Calculated properties

| Formula | Space group | Case | experiment | Method | Result |
|---|---|---|---|---|---|
| Mg2SnO4 (magnesium orthostannate) | Pbam, no. 55 | - | - | r²SCAN | formation energy -2.47 eV/atom |
| VFeSr3O7 | I4mm, no. 107 | - | - | PBE+U | largest spin moment on one atom 4.160 μB |
| AgRaTeF | P4/nmm, no. 129 | - | - | r²SCAN+rVV10 | volume 25.8 Å³/atom |
| Ni12Na7Te6O36 | P2, no. 3 | - | - | r²SCAN+U | formation energy -1.36 eV/atom |
| InLu3P | Pm-3m, no. 221 | - | - | GGA-PBEsol | volume 25.5 Å³/atom |
| MoCaBa2O6 | C2/m, no. 12 | - | MoCaBa2O6 (Fm-3m): volume 14.71 Å³/atom (diffraction) | r²SCAN+U | volume 14.8 Å³/atom |
| Zr3Sc3N2S4 | P3m1, no. 156 | - | - | r²SCAN | shear modulus 108 GPa; Young's modulus 261 GPa |
| BeP2N4 (beryllium phosphorus nitride) | R-3, no. 148 | - | - | optB86b-vdW | magnetic moment 0.00 μB/atom |
| Li2ZrP2 | P-3m1 | - | - | r²SCAN | bulk modulus 69 GPa |
| CdHf | Pm-3m, no. 221 | - | - | r²SCAN | density 11.62 g/cm³; energy above competing phases 137 meV/atom; cohesive energy 3.67 eV/atom; states at Fermi level 0.25 per eV per atom |
| LaYO3 (lanthanum yttrium oxide) | P-3m1, no. 164 | biaxially strained by +3.6% in the (0001) plane | - | DFT-LDA | lattice constant a 3.897 Å; lattice constant c 10.99 Å; density 6.336 g/cm³; mean distance to the nearest neighbour 2.331 Å; shortest distance from O to its first shell of neighbours 2.201 Å; longest distance from O to its first shell of neighbours 2.808 Å |
| YLa3N4 | P4/mmm, no. 123 | - | - | r²SCAN | formation energy -1.59 eV/atom |